revTPSS run on HfZrCu in P4/nmm, No. 129 finished: density of states within about 0.2 eV of the Fermi level = 0.605 states/eV per atom
HSE06 hybrid DFT run on Ca2SnBr6 in P-31m, No. 162 finished: theoretical layer band gap = 4.24 eV
isotropic Eliashberg theory in PBEsol run on La2Cu15Al2 in R-3m, No. 166 finished: superconducting temperature by isotropic Eliashberg theory = 0.8 K
RPBE run on Pd5Ga3 in Pbam, No. 55, compare: mixture finished: volume in RPBE = 15.43 Å³ per atom, formation energy in RPBE = -0.607 eV per atom [measured: volume 14.35 Å³/atom (diffraction)]
HSE06+SOC run on BaMg2Sb2 in P-3m1, No. 164, electrons as charge carriers finished: highest power factor over relaxation time (300 K) = 16 ×10¹⁰ W/(m K² s), highest power factor over relaxation time (600 K) = 41 ×10¹⁰ W/(m K² s), highest power factor over relaxation time (900 K) = 67 ×10¹⁰ W/(m K² s)
HSE06 hybrid DFT run on RbPdInF6 in C2, No. 5 finished: theoretical band gap = 3.59 eV
r2SCAN+rVV10 run on Ba2SnSb2 in Cmc21, No. 36 finished: mean electron mass = 0.31 electron masses
r2SCAN+rVV10 run on K2NaAlBi2 in Ibam, No. 72 finished: mean Bader charge (K) = 0.75 e, mean Bader charge (Na) = 0.78 e, mean Bader charge (Al) = 1.29 e, mean Bader charge (Bi) = -1.79 e
r2SCAN meta-GGA run on BaZnAl2 in R-3m, No. 166 finished: interband ε2 (0.5 eV) = 23, interband ε2 (0.75 eV) = 22, interband ε2 (1 eV) = 19, interband ε2 (1.25 eV) = 18, interband ε2 (1.5 eV) = 18, interband ε2 (2 eV) = 21
r2SCAN+rVV10 run on Na3BaYb2BiSb2 in Amm2 finished: interband ε2 (3 eV) = 14, interband ε2 (5 eV) = 6.2
AM05 run on A15 V3Ga in Pm-3n finished: volume = 13.1 Å³ per atom
MACE-MPA-0 (machine-learned potential) run on ordered Ga0.6Al0.4As0.6P0.4 in Cm, No. 8, +2.25% shear strain between [001] and [010] finished: lowest optical phonon at the zone centre (negative if imaginary) = 70.96 cm⁻¹
r2SCAN meta-GGA run on Mn2Ni3Ge in R-3m, No. 166 (remark: metallic, and in good metals electrons carry most of the heat) finished: bulk over shear modulus = 1.73, longitudinal sound speed = 5.87 km/s, transverse sound speed = 3.35 km/s, mean sound speed = 3.73 km/s, Debye temperature = 478 K, minimum lattice thermal conductivity = 1.3 W/(m K)
r2SCAN meta-GGA run on BiScUO6 in P-31c, No. 163, Bi 4f XPS peak, reference: bismuth, in space group 166 finished: binding energy from the valence band top = 157.53 eV, binding energy shift = 0.53 eV, initial state part of the shift = -0.67 eV, screening part of the shift = 1.20 eV
r2SCAN meta-GGA run on HfTi5C3 in C2/m finished: mean Bader charge (Hf) = 1.11 e, mean Bader charge (Ti) = 1.23 e, mean Bader charge (C) = -2.42 e
r2SCAN meta-GGA run on NbCrB in Pnma finished: energy of formation = -0.48 eV per atom
DFT (PBEsol) run on FeSi2, (110) thin film, about 8 Å thick, with Cr for the outermost Fe (remark: doubtful) finished: density of states within about 0.2 eV of the Fermi level = 0.583 states/eV per atom, spin polarisation near the Fermi level = 12.10 %, largest spin moment on one atom = 2.450 μB
r2SCAN meta-GGA run on LaCmO2Cl2 in P4mm, No. 99 finished: energy above hull = 7 meV/atom, cohesive energy = 6.05 eV/atom, density = 7.17 g/cm³, net moment = 0.00 μB per formula unit, formation energy with spin-orbit coupling = -3.368 eV/atom
r2SCAN+rVV10 run on Ni2CuBi4 in Cmcm, No. 63 finished: mean interband ε2 from 800 to 2500 nm = 32
r2SCAN+SOC run on RbCa2Br5 in Immm, No. 71 finished: valence spin splitting = 0.00 meV, valence spin splitting coefficient α = 0.00 eV Å, conduction spin splitting = 0.00 meV, conduction spin splitting coefficient α = 0.00 eV Å
r2SCAN meta-GGA run on YIn3S6 in P21/m finished: gap slope with pressure = 80.9 meV/GPa, theoretical gap slope with log volume = -5.59 eV, theoretical least direct gap slope with log volume = -5.64 eV, hydrostatic bulk modulus = 69.2 GPa
r2SCAN meta-GGA run on Ti2NbTe in P4/mmm, No. 123 finished: mean interband ε2 from 800 to 2500 nm = 39
r2SCAN+rVV10 run on Ba3Pd4Sb4 in Pmmm, No. 47 finished: colour CIELAB (L*) = 68, colour CIELAB (a*) = -1, colour CIELAB (b*) = 1, colour CIELAB (C*) = 1
r2SCAN+rVV10 run on Ga2Al2N3Sb in Cm, No. 8 finished: density of states within about 0.2 eV of the Fermi level = 0.160 states/eV per atom